1. LaNi₂Sb₂ [No. 129]: r2SCAN meta-GGA density ρ 8.19 g/cm³, formation energy ΔE_cp relative to the most competing phases -23 meV/atom, cohesive energy (E_coh) 4.39 eV per atom, electronic DOS g(E_F) 0.42 per eV per atom
2. MnFe₃O₈ [No. 12]: r2SCAN meta-GGA density ρ 5.15 g/cm³, formation energy ΔE_cp relative to the most competing phases 74 meV/atom, cohesive energy (E_coh) 4.82 eV per atom, electronic DOS g(E_F) 0.18 per eV per atom
3. LiGaGe [No. 186]: r2SCAN meta-GGA formation energy per atom -0.3 eV per atom
4. FeRhGe [No. 216]: r2SCAN meta-GGA density ρ 8.07 g/cm³, formation energy ΔE_cp relative to the most competing phases 179 meV/atom, cohesive energy (E_coh) 4.86 eV per atom, electronic DOS g(E_F) 0.22 per eV per atom
5. CuOCN [No. 160]: r²SCAN+rVV10 net spin moment 0.0 μB per atom
6. Hf [No. 63]: DFT (PBE) lattice parameter along the a axis 3.199 Å, b 5.547 Å, length of lattice vector c 5.059 Å, density ρ 13.21 g/cm³, mean nearest-neighbour distance 3.132 Å, mean bond length at the Hf site for 12-fold coordination 3.167 Å [expt.: Hf (α, P63/mmc): density 13.3 g/cm³]
7. Y₃TaO₇ [No. 20]: HSE06 hybrid DFT theoretical bandgap energy 5.2 eV
8. TaNb2C3 [P-3m1]: DFT (PBEsol) frequency of the lowest Γ-point optical mode (negative values denote imaginary frequencies) 124.7 1/cm, 300 K lattice-scattering resistivity in the basal plane 19.06 uOhm cm, c-axis electron-phonon resistivity at room temperature 19.23 uOhm cm, electron-phonon coupling strength λ 0.766, conduction-electron mean free path at room temperature 4.237 nm
9. K₃Ba₂CaBi₃ [No. 44]: DFT (PBE) density ρ 4.16 g/cm³, formation energy ΔE_cp relative to the most competing phases 57 meV/atom, cohesive energy (E_coh) 2.41 eV per atom
10. cubic BAs [F-43m], -3% biaxial strain in the (001) plane: r2SCAN meta-GGA direction-averaged hole mass m_h (harmonic mean) 0.213 m0, strain energy 27.78 meV/atom, ⟨σ_∥⟩ (tension positive) -11.07 GPa
11. Ag-doped SnS (10^15 cm⁻³) grown at 700 °C with an anion share of 1: VASP (PBEsol with hybrid band edges) decimal logarithm of the hole number density per cubic centimetre 19.87, acceptor binding energy 0.00140 eV, log10 of the compensating charge density in cm⁻³ 14.64, supersaturation in energy terms -0.957 eV
12. LiCrO₂ [No. 36], double counting: following, kelvin: 600: PBEsol+DMFT at 600 K magnetic-ion character at the poorer band edge in DMFT, set to 0 if gapless or if a wide band determines the gap 80 %, mean persistent Cr moment (DMFT) 2.9 μ_B
13. SrGaSi [P63/mmc]: PBEsol with the coupling to phonons electronic specific heat coefficient γ 6.72 mJ/(mol K²)
14. H2O [Cmc21]: HSE06 hybrid DFT theoretical lowest direct bandgap 7.54 eV, density ρ 0.97 g/cm³, formation energy ΔE_cp relative to the most competing phases -366 meV/atom [expt.: density 0.92 g/cm³ (ice XI (orthorhombic)); H2O (ice, P63/mmc): optical gap 7.4 eV (ultraviolet absorption edge)]
15. MgAs₂O₆ [No. 162]: DFT (PBE) theoretical lowest direct bandgap 3.03 eV
16. zinc-blende CdS [F-43m]: HSE06+D3 theoretical lowest direct bandgap 2.20 eV, density ρ 4.90 g/cm³, formation energy ΔE_cp relative to the most competing phases -378 meV/atom [expt.: band gap 2.42 eV (sphalerite, 298 K), density 4.82 g/cm³ (cubic)]
17. ZrRuPtSi₂ [No. 119]: DFT (PBEsol) DOS near E_F (about ±0.2 eV) 0.370 states/eV per atom
18. TlBiSe2 [R-3m]: r²SCAN+rVV10 static dielectric constant 85
19. NbSe2 [P63/mmc], sheet, 2 layers: PBE+D3(BJ) DOS near E_F (about ±0.2 eV) 0.861 states/eV per atom
20. NH₄HPCl₃ [No. 4]: r²SCAN+D4 density ρ 1.65 g/cm³, formation energy ΔE_cp relative to the most competing phases 36 meV/atom
21. Y2Au2Bi [P42/mnm]: a learned potential, at 300 K with vibrations, on a structure that the potential relaxed and DFT didn't finite-temperature volume V at room temperature (MLIP, vibrations included) 23.79 Å³/atom
22. NbCu [No. 194]: PET-OMAD-S (machine-learned potential) frequency of the lowest Γ-point optical mode (negative values denote imaginary frequencies) 157.1 1/cm
23. LiThPd2As2 [P63/mmc]: r2SCAN meta-GGA formation energy per atom -1.0 eV per atom
24. Cu2S [P43212]: r²SCAN, at 300 K with vibrations mean atomic volume at room temperature (r²SCAN, lattice vibrations included) 14.84 Å³/atom [expt.: volume 15.02 Å³/atom (diffraction)]
25. Na₂NiFeO₄ [No. 10]: r2SCAN meta-GGA density ρ 4.66 g/cm³, formation energy ΔE_cp relative to the most competing phases 39 meV/atom, cohesive energy (E_coh) 4.42 eV per atom, electronic DOS g(E_F) 0.10 per eV per atom
26. KNaSiF₆ [No. 216]: r²SCAN+rVV10 density ρ 2.78 g/cm³, formation energy ΔE_cp relative to the most competing phases 19 meV/atom, cohesive energy (E_coh) 4.76 eV per atom
27. half-Heusler NbFeBi [No. 216]: DFT-LDA frequency of the lowest Γ-point optical mode (negative values denote imaginary frequencies) 185.8 1/cm
28. příbramite (CuSbSe2) [Pnma], -1.5% biaxial strain in the (001) plane: DFT (PBE) strain energy 2.615 meV/atom, ⟨σ_∥⟩ (tension positive) -1.075 GPa
29. VH₂BO₅ [No. 2]: r2SCAN meta-GGA net spin moment 0.0 μB per atom
30. LiTaRu₂ [No. 225]: isotropic Eliashberg theory in PBEsol isotropic Eliashberg T_c 1.4 K
31. Nd₂CrN₃ [No. 71]: DFT (PBE) (remark: 4f levels left out) theoretical bandgap energy 0.0 eV
32. Y₂Cu₂SnSi [No. 156]: r2SCAN meta-GGA density ρ 6.29 g/cm³, cohesive energy (E_coh) 4.65 eV per atom, electronic DOS g(E_F) 0.135 per eV per atom